{"formula": "tetragonal CsPd₅BiS₂", "sg": "No. 123", "xc": "r2SCAN+rVV10", "magnetic moment per atom [μB per atom]": 0.0}
{"formula": "trigonal Ag₂CuTi", "sg": "No. 156", "xc": "PET-OMat-S (machine-learned potential)", "formation energy from the elements [eV atom⁻¹]": 0.1}
{"formula": "shandite-type Rh₃Pb₂S₂", "xc": "PBEsol with the coupling to phonons", "Sommerfeld coefficient [mJ/(mol K²)]": 11.61}
{"formula": "rhombohedral KNaSr₃Sn₂", "sg": "No. 160", "xc": "DFT (r2SCAN)", "magnetic moment per atom [μB per atom]": 0.0}
{"formula": "orthorhombic CeMo₄O₁₃", "sg": "No. 35", "xc": "DFT (r2SCAN)", "remark": "the magnetic order is undecided", "maximum local magnetic moment [μB]": 0.88, "saturation magnetic polarisation Js [T]": 0.00, "absolute DOS spin polarization at EF [%]": 0.0}
{"formula": "GaN", "xc": "DFT (PBEsol)", "Debye temperature ΘD from the average sound velocity [K]": 615.6, "measured": "Debye temperature 600 K (wurtzite)"}
{"formula": "rhombohedral Tl₂PdBr₆", "sg": "No. 148", "xc": "r2SCAN+rVV10", "calculated bandgap [eV]": 0.5}
{"formula": "orthorhombic Cs₂Sn₅Br₁₂", "sg": "No. 65", "xc": "r2SCAN+rVV10", "ρ_calc [g/cm3]": 4.34, "formation energy with respect to competing phases [meV per atom]": 56, "E_coh per atom [eV atom⁻¹]": 3.00}
{"formula": "tetragonal ScAlN₂", "sg": "No. 129", "case": "biaxial ε∥ = +2.4%, (001) plane", "xc": "PET-OMat-S (machine-learned potential)", "energy relative to the unstrained structure [meV per atom]": 12.42, "average in-plane normal stress (+ tensile, − compressive) [GPa]": 7.689}
{"formula": "Ir", "xc": "DFT (PBE)", "cell volume per atom [Å^3/atom]": 14, "measured": "volume 14.15 Å³/atom (diffraction)"}
{"formula": "epsilon-TaN", "sg": "No. 189", "xc": "DFT (r2SCAN)", "ρ_calc [g/cm3]": 14.25, "formation energy with respect to competing phases [meV per atom]": -108, "E_coh per atom [eV atom⁻¹]": 7.73, "Fermi-level density of states [per eV per atom]": 0.08, "measured": "density 14.1 g/cm³ (hexagonal, directly measured, not X-ray density), cohesive energy 7.8 eV per atom (hexagonal, atomization enthalpy at 298 K, thermochemical cycle)"}
{"formula": "LiLuTl2", "sg": "F-43m", "xc": "DFT (r2SCAN)", "formation energy from the elements [eV atom⁻¹]": 0.0}